| Crystal | Symmetry | expt. | Method | Remark | Result |
|---|---|---|---|---|---|
| KNaZrCl6 | P-31c | - | HSE06 hybrid DFT | - | computed least direct gap 5.17 eV; computed band gap with spin-orbit coupling 5.13 eV |
| CaBi2O4 | R3m | - | HSE06 hybrid DFT | - | computed least direct gap 2.92 eV; computed band gap with spin-orbit coupling 1.96 eV; computed least direct gap with spin-orbit coupling 2.56 eV |
| CsCuInCl6 | C2 | - | r²SCAN+U+rVV10 | - | computed least direct gap 1.73 eV |
| PbBr2 | Fm-3m | PbBr2 (Pnma): optical gap 3.97 eV (8 K, polarized reflectance) | r2SCAN meta-GGA | - | computed least direct gap 3.38 eV |
| CdI2-type SnSe2 | - | smallest direct gap 1.97 eV (CdI2 type, single crystal, 77 K, allowed direct transitions, optical absorption edge) | HSE06 hybrid DFT | - | computed least direct gap 1.63 eV |
| CoAl(B3O7)(OH) | Pna21 | - | HSE06 hybrid DFT | - | computed least direct gap 3.70 eV |
| C12H19NO4 | P21 | - | HSE06 hybrid DFT | - | computed least direct gap 5.43 eV; computed band gap with spin-orbit coupling 5.43 eV |
| HoGaBr6 | P-1 | - | r²SCAN+rVV10 | 4f levels left out | computed least direct gap 3.03 eV |
| Ra3Fe2AmO9 | P-3m1 | - | HSE06 hybrid DFT | - | computed least direct gap 1.88 eV |
| ordered FrSr0.5Ca0.5Bi | Pmc21 | - | r²SCAN+rVV10 | - | computed least direct gap 1.29 eV |
| C12H12Cl4CuN2 | P-1 | - | HSE06 hybrid DFT | - | computed least direct gap 2.41 eV |
| CsCeTeS | P-6m2 | - | HSE06 hybrid DFT | - | computed least direct gap 2.26 eV |
| Lu2W3O12 | C2/c | - | HSE06 hybrid DFT | - | computed least direct gap 5.30 eV; computed band gap with spin-orbit coupling 5.21 eV; computed least direct gap with spin-orbit coupling 5.28 eV |
| CsTiP2S8 | Cc | - | HSE06 hybrid DFT | - | computed least direct gap 2.43 eV; computed band gap with spin-orbit coupling 2.43 eV |
| TlNb(PO4)2 | C2/m | - | HSE06 hybrid DFT | - | computed least direct gap 3.80 eV; computed band gap with spin-orbit coupling 3.74 eV; computed least direct gap with spin-orbit coupling 3.80 eV |
| Rb3Sc2PuS6 | C2/m | - | r²SCAN+rVV10 | - | computed least direct gap 0.94 eV; computed band gap with spin-orbit coupling 0.70 eV |
| ordered AgI1.5Br0.5 | P21/m | - | HSE06 hybrid DFT | - | computed least direct gap 1.32 eV |
| EuI3O9 | P21/c | - | HSE06 hybrid DFT | - | computed least direct gap 2.68 eV |
| TlAgReCl6 | P-31c | - | HSE06 hybrid DFT | - | computed least direct gap 2.67 eV |
| Sr3Sc2Bi4 | C2/m | - | HSE06 hybrid DFT | - | computed least direct gap 0.99 eV; computed band gap with spin-orbit coupling 0.50 eV; computed least direct gap with spin-orbit coupling 0.92 eV |
| Tl2PuBrCl4 | R-3m | - | r²SCAN+rVV10 | - | computed least direct gap 0.99 eV |
| CaZnO2 | P4/mmm | - | HSE06 hybrid DFT | - | computed least direct gap 2.74 eV |
| Li3La2CeS6 | C2/m | - | HSE06 hybrid DFT | - | computed least direct gap 2.71 eV |
| Hf3TaNi4GaSn3 | P-42m | - | HSE06 hybrid DFT | - | computed least direct gap 0.61 eV; computed band gap with spin-orbit coupling 0.55 eV |
| GdBe3As3 | R-3 | - | HSE06 hybrid DFT | - | computed least direct gap 1.39 eV |
| CaPtO3 | P6322 | - | HSE06 hybrid DFT | - | computed least direct gap 4.06 eV; computed band gap with spin-orbit coupling 3.56 eV; computed least direct gap with spin-orbit coupling 3.80 eV |
| delafossite CuRhO2 | R-3m | - | HSE06 hybrid DFT | - | computed least direct gap 3.01 eV |
| NaCeTe2 | R-3m | - | HSE06 hybrid DFT | - | computed least direct gap 2.27 eV |
| Li3Al2RhO6 | C2/m | - | HSE06 hybrid DFT | - | computed least direct gap 4.58 eV; computed band gap with spin-orbit coupling 4.43 eV |
| Ra2CuSi2O7 | P-421m | - | r²SCAN+U | - | computed least direct gap 2.29 eV; computed band gap with spin-orbit coupling 2.27 eV |
| AcMgGeCl | R-3m | - | HSE06 hybrid DFT | - | computed least direct gap 1.66 eV; computed band gap with spin-orbit coupling 1.40 eV; computed least direct gap with spin-orbit coupling 1.67 eV |
| Ba2LaBiO6 | Pn-3 | Ba2LaBiO6 (C2/m): band gap 1.6 eV (optical absorption); Ba2LaBiO6 (monoclinic double perovskite, C2/m): optical gap 1.77 eV (powder, diffuse reflectance) | r2SCAN meta-GGA | - | computed least direct gap 2.80 eV; computed band gap with spin-orbit coupling 2.74 eV |